compound	space group	system	functional	remark	result	expt.
KZnP	P63/mmc	-	hybrid DFT (HSE06)	-	calculated band gap E_g 1.6 eV	-
Lu₂VPO₈	I-4m2, no. 119	-	DFT (r2SCAN)	doubtful: it includes the strain energy of another functional's geometry	formation enthalpy -3.3 eV per atom	-
Ac₄Te₅S	P2₁/m, no. 11	-	hybrid DFT (HSE06)	-	calculated band gap E_g 1.1 eV	-
CuAlTeSe	Pmm2	temperature: 300, carriers: holes, doping: 19	r²SCAN's bands with HSE06's correction to the gap (with spin-orbit coupling)	-	calculated band gap including spin-orbit coupling 1.29 eV	-
LaYAg₂As₄	Cm, no. 8	-	r²SCAN+rVV10	-	net magnetic moment μ 0.0 μB/atom	-
NaLiPtGa	F-43m, no. 216	-	r²SCAN+rVV10	-	atomic volume 15 Å³/atom	-
ZrNi2P2	I4/mmm	-	DFT (PBE)	-	net magnetic moment μ 0.0 μB/atom	-
ZnICl	P4₂/nmc, no. 137	temperature: 300, bands: hse06, carriers: holes, doping: 19	AMSET (r²SCAN's bands fitted to HSE06's, with spin-orbit coupling)	-	p-type Seebeck coefficient S (10¹⁹ cm⁻³, 300 K, AMSET) 498 μV/K	-
RuCoSi2	P4/mmm	-	PET-OMat-S (machine-learned potential)	without LO-TO splitting	highest optical phonon frequency at Γ 454 1/cm	-
Ba₂SrBr₄Cl₂	Pm, no. 6	temperature: 300	Boltzmann equation in PET-MAD, on a structure that the potential relaxed and DFT didn't	-	κ_C/(κ_P + κ_C) at 300 K (phonon BTE, ML potential) 39 %; relative weight of the four-phonon channel in the scattering of phonons that carry heat, from MLIP-based Boltzmann transport at 300 K 17 %; thermal-conductivity-weighted median phonon mean free path at 300 K from the BTE with a machine-learning interatomic potential 3.9 nm	-
NaBaAs	P63/mmc	-	DFT (PBE)	-	formation enthalpy -0.8 eV per atom	-
MgFe₃O₆	R3, no. 146	-	r²SCAN+U	-	formation enthalpy -1.8 eV per atom	-
YAlSi	P-6m2, no. 187	-	DFT (r2SCAN)	-	net magnetic moment μ 0.0 μB/atom	-
orthorhombic CaCl2	Pnnm	-	PET-OMAD-S (machine-learned potential)	-	atomic volume 28 Å³/atom	volume 28.09 Å³/atom (diffraction)
TlCoF₄	P4/mmm, no. 123	-	r²SCAN+U	-	maximum local moment m_max 3.09 μB; saturation magnetization 0.00 T; energetic preference for ferromagnetism over the lowest-lying alternative ordering -141 meV per magnetic atom	-
Cr₃SeCl₇	P3m1, no. 156	-	r²SCAN+rVV10	-	mass per unit volume 3.31 g/cm3; energy above the convex hull of competing phases 10 meV atom⁻¹; cohesive energy E_c 3.57 eV per atom	-
hexagonal TiB₂	-	-	DFT (PBEsol)	-	ρλ product along [001] 27.87 10⁻¹⁶ Ω m²	-
tetragonal GeO₂	-	carriers: electrons	full matrix elements in PBEsol, on HSE06's bands	-	full-matrix-element electron mobility 410 cm²/Vs	-
zinc-blende CdTe	F-43m	+1% biaxial strain in the (001) plane	PBE+D3(BJ)	-	hole effective mass m_h* harmonically averaged over directions 0.151 mₑ	unstrained CdTe (zincblende, F-43m): hole mass 0.63 m_e (300 K)
BaCa₂Sb₂	P-3m1, no. 164	-	GLLB-SC	-	effective mass of electrons 0.53 mₑ	-
CuAl2-type Ta₂Ni	-	-	DFT (PBEsol)	-	intrinsic resistivity at 300 K 46 micro-ohm cm	-
LuH₂	Fm-3m, no. 225	on the lattice of LaH2	DFT (r2SCAN)	doubtful	intrinsic resistivity at 300 K 158 micro-ohm cm	unstrained LuH2 (cubic fluorite, Fm-3m): resistivity 9.3 μΩ cm (295 K, four-probe resistivity)
V₂BP	P6₃/mmc, no. 194	-	DFT (r2SCAN)	-	net magnetic moment μ 0.0 μB/atom	-
In₂Al₄As₄BiP	P3m1, no. 156	1 + 1 superlattice	LAK	doubtful: it includes the strain energy of another functional's geometry	formation enthalpy -0.4 eV per atom	-
InGaTe₂	R3m, no. 160	-	HSE06+D3	-	net magnetic moment μ 0.0 μB/atom	-
Ra₃SnO₄(O₂)	Pmmm, no. 47	-	hybrid DFT (HSE06)	-	atomic volume 18 Å³/atom	-
Mg₂TaN₃	Cmc2₁, no. 36	-	DFT (r2SCAN)	-	net magnetic moment μ 0.0 μB/atom	-
KNaTe	P4/nmm, no. 129	-	PET-OMAD-S (machine-learned potential)	-	formation enthalpy -1.0 eV per atom	-
CeFeB₂	Pnma, no. 62	-	DFT (r2SCAN)	-	atomic volume 12 Å³/atom	-
RbO3Br	R3m	-0.5% biaxial strain in the (0001) plane	DFT (r2SCAN)	doubtful	average nearest-neighbor distance 1.948 angstrom	-
MnCoNiAs	P4/nmm	-	DFT (PBE)	-	mass per unit volume 8.28 g/cm3; energy above the convex hull of competing phases 140 meV atom⁻¹; cohesive energy E_c 4.24 eV per atom; DOS at the Fermi level 0.51 per eV per atom	-
LaIn₂(112) slab	Imma, no. 74	-	r²SCAN+rVV10	-	surface energy 0.9 J/m2	-